According to r2SCAN+rVV10, Ba3Zr2PbO9 [P-3m1, #164] has an atomic volume of 15.0 A^3/atom.
According to DFT (r2SCAN), LiAgScAlSe4 [C2, #5] has an atomic volume of 25.3 A^3/atom.
According to MS-B86bl, orthorhombic tridymite (SiO2) [C2221] (+1% uniaxial strain along [100]) has an atomic volume of 16.2 A^3/atom. Experiment gives unstrained SiO2 (C2221) a volume of 15.08 Å³/atom (diffraction).
At the DFT (LDA) level, Cu3ScAl2O6 [C2/m, #12] shows an atomic volume of 10.4 A^3/atom.
At the DFT (r2SCAN) level, MgTi2B6 [C2/m, #12] shows an atomic volume of 8.8 A^3/atom.
According to PET-OMat-S (machine-learned potential), LiTiFePt [F-43m, #216] has an atomic volume of 13.3 A^3/atom.
According to DFT (r2SCAN), Gd5Pt2In4 [Pbam, #55] has an atomic volume of 24.9 A^3/atom.
At the DFT (r2SCAN) level, Cr3Co [Pm-3n, #223] (under uniaxial strain of +1.6% in the [001] direction) (remark: doubtful) shows an atomic volume of 11.3 A^3/atom.
According to DFT (r2SCAN), NiIr2Ge4 [C2/m, #12] has an atomic volume of 16.6 A^3/atom.
According to SevenNet-0 (machine-learned potential), Ti2RuCu [P4/mmm, #123] has an atomic volume of 14.7 A^3/atom.
According to DFT-PBEsol, TiRh2Al5 [P2/m, #10] has an atomic volume of 14.5 A^3/atom.
According to DFT-PBEsol, Al2Si2AsP [Cm, #8] has an atomic volume of 21.2 A^3/atom.
At the PET-OMat-S (machine-learned potential) level, NbCo4Al5 [P4/mmm, #123] shows an atomic volume of 12.6 A^3/atom.
According to vdW-DF3-opt2, CsCl-type YIr has an atomic volume of 19.7 A^3/atom. Measurements on it find a volume of 19.65 Å³/atom (diffraction).
According to DFT-PBEsol, In2AlP2As [P3m1, #156] has an atomic volume of 24.5 A^3/atom.
At the HSE12s level, Ag3In2 [C2/m] shows an atomic volume of 21.1 A^3/atom.
According to DFT (r2SCAN), YHfPt6 [P4/mmm, #123] has an atomic volume of 16.6 A^3/atom.
According to hybrid DFT (HSE06), SrLa2HfO6 [R-3, #148] has an atomic volume of 15.8 A^3/atom.
At the DFT (r2SCAN) level, LuAlSn [P-6m2, #187] shows an atomic volume of 22.0 A^3/atom.
At the DFT (r2SCAN) level, MgFePd4Ga2 [P4/mmm, #123] shows an atomic volume of 14.5 A^3/atom.
At the PET-OMat-S (machine-learned potential) level, Ti2MoRh [Fm-3m] shows an atomic volume of 15.2 A^3/atom.
At the DFT (r2SCAN) level, La4Ag3Ga [P4/mmm] shows an atomic volume of 27.5 A^3/atom.
According to WC, BaPt5 [P6/mmm, #191] has an atomic volume of 19.1 A^3/atom.
At the DFT (r2SCAN) level, WFe2Pt9 [P4/mmm] shows an atomic volume of 14.9 A^3/atom.
According to DFT (LDA), CsNaTa2O6 [Fm-3m, #225] has an atomic volume of 12.7 A^3/atom.
According to PET-OMAD-S (machine-learned potential), Hf3ZrC2N2 [C2/m, #12] has an atomic volume of 11.9 A^3/atom.
At the r2SCAN+D4 level, Sr2Mg5Si3 [P4mm, #99] shows an atomic volume of 23.8 A^3/atom.
According to DFT (r2SCAN), MgCu5Al2 [P4/mmm, #123] has an atomic volume of 12.9 A^3/atom.
At the DFT (r2SCAN) level, HfTaMnFe [F-43m] shows an atomic volume of 14.6 A^3/atom.
At the DFT (r2SCAN) level, MgTi2O4 [Fd-3m] (+1.2% uniaxial strain along [111]) shows an atomic volume of 10.9 A^3/atom.
According to DFT-PBEsol, Mg4Ru2CuAg [P4/mmm] (2 + 2 superlattice) has an atomic volume of 15.3 A^3/atom.
According to DFT (r2SCAN), RbCrTeO6 [P312, #149] has an atomic volume of 15.8 A^3/atom.